According to DFT-r2SCAN, Sr2ScPt7P3 [I-4m2] has an electric field gradient V_zz at Sr of 1.74 ×10²¹ V/m², a Sr quadrupolar asymmetry parameter η_Q of 0.84, a Sr NQCC (absolute value) of 12.9 MHz, a highest ν_NQR(Sr) of 2.02 MHz, an electric field gradient V_zz at Sc of -0.17 ×10²¹ V/m² and a Sc quadrupolar asymmetry parameter η_Q of 0.00. At the SevenNet-0 (machine-learned potential) level, Cu2ZnSnO4 [#1] shows an aggregate shear-wave velocity V_S of 2.165 km/s and a θ_D from elastic constants of 309.9 K. At the DFT-HSE06 level, ZrGe [#11] shows a volume of 18.6 Å3/atom. According to r2SCAN+rVV10, K2SrInCl5 [Cmc21] has an electric field gradient V_zz at Sr of 2.16 ×10²¹ V/m², a Sr quadrupolar asymmetry parameter η_Q of 0.33, a Sr NQCC (absolute value) of 15.9 MHz, a highest ν_NQR(Sr) of 2.62 MHz, an electric field gradient V_zz at In of 5.24 ×10²¹ V/m² and an In quadrupolar asymmetry parameter η_Q of 0.85. According to r2SCAN+rVV10, La8AsTe4S3 [#166] has a CIELAB lightness L* of 47, a colour parameter a* of 2, a b* (CIELAB color) of -11 and a metric chroma C*_ab of 11. At the r2SCAN with HSE06 band edges level, a Mg-on-Ta antisite defect in MgTa2O6 [#136] (remark: further charges may be stable) shows a zero-phonon line (ZPL) for electron capture at q = -2 of 3.45 eV, a d_FC (electron capture, initial charge state -2) of 1.79 eV, an average phonon energy for electron capture in charge state -2 of 53 meV, a lower-bound Huang-Rhys factor for capture of an electron by the defect with charge -2 of 33.7, a classical barrier height E_b for radiationless electron capture at defect charge -2 of 0.39 eV and a luminescence peak if a centre of charge -2 captures an electron radiatively of 1.66 eV. At the DFT (LDA) level, CaInBr3 [#62] shows a calculated bandgap of 2.08 eV. At the optB88-vdW level, AlSbTeS2 [#36] shows a formation enthalpy of -0.57 eV per atom. According to DFT-r2SCAN, CrRu3P2 [#26] has an electric field gradient V_zz at Cr of -1.77 ×10²¹ V/m², a Cr quadrupolar asymmetry parameter η_Q of 0.31, a Cr NQCC (absolute value) of 6.43 MHz and a highest ν_NQR(Cr) of 3.27 MHz. According to DFT-r2SCAN, Ru2GaB [Cmcm] has an average partial charge on ruthenium by Bader partitioning of -0.21 e, an average partial charge on gallium by Bader partitioning of 0.55 e and an average partial charge on boron by Bader partitioning of -0.12 e. At the DFT (LDA) level, LuAlSn [#187] (remark: doubtful) shows an average v_F of 5.953 10⁵ m/s. According to DFT-r2SCAN, LaCuS2 [P3m1] has a softest optical mode frequency at q = 0 (negative if unstable) of 50.41 cm^-1. According to DFT-PBEsol, PdCuS2 [#53] (with the lattice vectors of PtCuS2) has a N(E) within ~0.2 eV of E_F of 0.278 states/eV per atom. According to DFT-r2SCAN, LaTc2Ge2 [#12] has a formation enthalpy of -0.57 eV per atom. At the r2SCAN+rVV10 level, a film of Mg(0001) on Ta5N6(0001) shows an ideal work of separation (W_sep) of 2.06 J/m^2, a minimum atom–atom distance between film and substrate of 2.30 angstrom and a work function difference (film minus the substrate) of -0.163 eV. At the DFT-r2SCAN level, NbNiRu [Amm2] shows a plasma frequency ω_p of 3.49 eV, an rms Fermi velocity ⟨v_F²⟩^(1/2) of 3.32 ×10⁵ m/s, a bulk resistivity × electron mean free path of 15.1 ×10⁻¹⁶ Ω m², a minimum unscreened plasma frequency of 2.84 eV, a max. plasma freq. of 4.05 eV and a ρ × λ (best axis) of 11.9 ×10⁻¹⁶ Ω m². According to Boltzmann equation in r2SCAN, Zn5SeS4 [#82] (temperature: 300) has a directionally averaged lattice thermal conductivity κ_L at 300 K from the r2SCAN phonon BTE of 23.31 W/(m·K), a smallest principal value of the lattice thermal conductivity tensor at 300 K calculated with the r²SCAN functional of 22.2 W/(m·K), a max-to-min anisotropy ratio of the phonon thermal conductivity at 300 K from r²SCAN BTE calculations of 1.07, an average relative linewidth ⟨Γ/ω⟩ at 300 K from the r2SCAN phonon Boltzmann equation of 1.60 % and a wave-like tunneling fraction of the lattice thermal conductivity at 300 K from the Boltzmann transport equation with r2SCAN of 1.00 %. At the r2SCAN+rVV10 level, ZrSe2 [P63mc] shows an effective mass of conduction electrons within the a–b plane of 0.42 mₑ and an electron effective mass along c of 34 mₑ. According to DFT-r2SCAN, MgPt6Bi [P4/mmm] has a formation enthalpy of -0.36 eV per atom. As measured, NdGaO3 (Pnma) has a smallest direct gap of 6.29 eV (generalized ellipsometry). At the r2SCANh level, NdGaO3 [#62] (remark: 4f levels left out) shows a calculated E_g^dir of 5.67 eV. At the DFT-PBEsol level, PbCdSn2Te3Se [Pmmm] shows a volume of 29.5 Å3/atom. At the r2SCAN+rVV10 level, C16H12N6O6 [P21/c] shows a 2p-projected electron count per N site in the occupied bands of 3.3 and a N 2p-band center vs. VBM (occupied states) of -4.57 eV. At the DFT-r2SCAN level, CeRu2Ge2 [#139] shows a N(E_F) of 0.58 per eV per atom. At the DFT-r2SCAN level, KLiSe [#129] shows a rigidity modulus of 16.5 GPa, a Young's modulus of elasticity of 40.9 GPa, a Poisson's ratio of 0.24, a D_calc of 2.84 g/cm3, a bulk modulus −V(∂P/∂V) of 26.5 GPa and a universal anisotropy index (5G_V/G_R + K_V/K_R − 6) of 0.37.